Computed values

Cs2AgBiCl6 double perovskite in Fm-3m
functional: HSE
computed bandgap energy: 2.8 eV
experiment: band gap = 2.77 eV (elpasolite (double perovskite), powder, indirect)

CsNiCl3 in P63/mmc, transition: Néel
functional: r²SCAN+U fit to orders
θ<sub>CW</sub> (fit to energies of magnetic configurations): -11 K
experiment: Curie-Weiss temperature = -69 K (magnetic susceptibility)

MnB (manganese boride) in Pm-3m
functional: GGA-PBE
average volume per atom: 8 Å^3/atom
experiment: MnB (Pnma): volume = 8.59 Å³/atom (300 K, diffraction)

Au2In3 in P-3m1
functional: r²SCAN
formation enthalpy: -0.2 eV per atom

half-Heusler MgNiBi, (1 1 0)-oriented surface
functional: RPBE
RPBE-calculated hydrogen adsorption energy ΔE_H*: -0.38 eV
CH<sub>3</sub> adsorption energy (RPBE): 0.71 eV
ΔE_H* − ΔE_CH<sub>3</sub>* from RPBE: -1.09 eV

Co6Ga2Se7S2 in F222
functional: r²SCAN
average volume per atom: 21 Å^3/atom

CrReF<sub>7</sub> (chromium rhenium fluoride) in I4mm
functional: r²SCAN+U
volumetric mass density: 5.28 g/cm^3

MgBe<sub>2</sub>P<sub>2</sub> (magnesium beryllium phosphide) in P-3m1
functional: r²SCAN+rVV10
average volume per atom: 14 Å^3/atom

KVF3 in P63/m
functional: GGA-PBE
volumetric mass density: 3.00 g/cm^3
decomposition energy ΔE<sub>d</sub> (compound minus competing phases): 122 meV atom⁻¹
cohesive energy of the solid: 4.54 eV per atom

ordered Hf<sub>0.75</sub>Ti<sub>0.25</sub> in Pm-3m
functional: PET-OMAD-S (machine-learned potential)
bulk modulus: 92 GPa

3C-SiC, +2% uniaxial strain along [110]
functional: GW (G₀W₀@PBE)
computed bandgap energy: 2.0 eV
experiment: unstrained SiC (3C, F-43m): band gap = 2.2 eV (298 K)

LiBSiO<sub>4</sub> in I-4
functional: GGA-PBEsol
lattice parameter a: 4.407 Å
unit-cell parameter c: 6.837 Å
volumetric mass density: 2.747 g/cm^3
⟨d<sub>NN</sub>⟩: 1.575 Å
distance from boron to the closest atom in its first coordination shell: 1.473 Å
longest B bond length in the first coordination shell: 1.473 Å
experiment: a = 4.379, c = 6.778 Å (single crystal, single-crystal diffraction)

RbICl<sub>4</sub> in C2/c
functional: DD-RSH-CAM with spin-orbit coupling
computed DD-RSH-CAM direct–fundamental gap difference E<sub>g</sub>,dir − E<sub>g</sub>: 0.03 eV

Cs<sub>2</sub>MnCl<sub>6</sub> (cesium manganese chloride) in Fm-3m
functional: r²SCAN+U
average volume per atom: 30 Å^3/atom

La<sub>2</sub>ThB<sub>6</sub>C<sub>3</sub> in R-3m
functional: r²SCAN+rVV10
formation enthalpy: -0.5 eV per atom

NaPbLaCl6 in P3
functional: HSE
computed bandgap energy: 5.1 eV

Zr<sub>2</sub>Mn<sub>4</sub>ZnN<sub>2</sub> (zirconium manganese zinc nitride) in I4mm
functional: r²SCAN+rVV10
volumetric mass density: 6.89 g/cm^3
cohesive energy of the solid: 4.97 eV per atom
electronic density of states at the Fermi level N(E<sub>F</sub>): 0.39 per eV per atom

BaPb<sub>3</sub>Se<sub>4</sub> (barium lead selenide) in Pm-3m
functional: GGA-PBE
formation enthalpy: -0.9 eV per atom

Na<sub>8</sub>Ta<sub>2</sub>O<sub>9</sub> (sodium tantalum oxide) in P-1
functional: GGA-PBE
volumetric mass density: 4.09 g/cm^3
decomposition energy ΔE<sub>d</sub> (compound minus competing phases): 91 meV atom⁻¹
cohesive energy of the solid: 4.82 eV per atom

BaAuGe<sub>2</sub>Si in I4mm
functional: r²SCAN
volumetric mass density: 7.71 g/cm^3
cohesive energy of the solid: 4.03 eV per atom
electronic density of states at the Fermi level N(E<sub>F</sub>): 0.23 per eV per atom

ordered Hf<sub>0.75</sub>Zr<sub>0.25</sub>Se<sub>1.5</sub>S<sub>0.5</sub>, 2D sheet
functional: GGA-PBEsol
direction-averaged hole mass m<sub>h</sub> (harmonic mean): 0.181 mₑ

Tl<sub>2</sub>PdCl<sub>6</sub> (thallium palladium chloride) in Fm-3m
functional: r²SCAN+rVV10
volumetric mass density: 5.35 g/cm^3
decomposition energy ΔE<sub>d</sub> (compound minus competing phases): -42 meV atom⁻¹
cohesive energy of the solid: 2.87 eV per atom

Ti<sub>2</sub>HfCN<sub>2</sub> in I4/mmm
functional: r²SCAN
stiffness matrix element C33: 616.1 GPa
stiffness matrix element C44: 188.6 GPa
Drude ħω_p (rms average over x, y and z): 6.231 eV
in-plane Drude plasma frequency: 6.044 eV
intraband plasma energy for polarisation parallel to the c axis: 6.590 eV
orientation-averaged ρλ product: 8.517 10⁻¹⁶ Ω m²

Zr5Si3N in P63/mcm
functional: r²SCAN
average volume per atom: 17 Å^3/atom

ScInO3 in R32
functional: LDA
CBM effective mass: 0.35 mₑ

Li2TlIn in F-43m
functional: r²SCAN
formation enthalpy: -0.3 eV per atom

BiPO<sub>4</sub> in I4<sub>1</sub>/amd
functional: r²SCAN
volumetric mass density: 6.43 g/cm^3
decomposition energy ΔE<sub>d</sub> (compound minus competing phases): 31 meV atom⁻¹
cohesive energy of the solid: 4.90 eV per atom
experiment: BiPO4 (P21/m): density = 6.323 g/cm³

Li<sub>2</sub>PtI<sub>6</sub> (lithium platinum iodide) in P-31m
functional: r²SCAN+rVV10
magnetic moment: 0.0 Bohr magnetons per atom

MgRh<sub>4</sub>Al<sub>3</sub> intermetallic in Im-3m
functional: phonons alone in PBEsol, at 300 K
electron mean free path at 300 K: 70.0 nm

TbOs2SiC in Cmcm
functional: PET-OMat, quasi-harmonic to first order, on a structure that the potential relaxed and DFT didn't
average linear thermal expansion coefficient at 300 K (machine-learning potential): 6.7 ppm/°C
linear thermal expansion coefficient along the a axis at 300 K from a machine-learning potential: 9.0 ppm/°C
b-axis CTE at 300 K (ML potential): 0.8 ppm/°C

KScS2 in R-3m
functional: r²SCAN+rVV10
remark: without LO-TO splitting
top zone-centre optical mode: 340 1/cm

CuZn(OH)<sub>3</sub>Cl in P2<sub>1</sub>/m
functional: r²SCAN+rVV10
volumetric mass density: 3.65 g/cm^3
decomposition energy ΔE<sub>d</sub> (compound minus competing phases): 1 meV atom⁻¹
cohesive energy of the solid: 3.68 eV per atom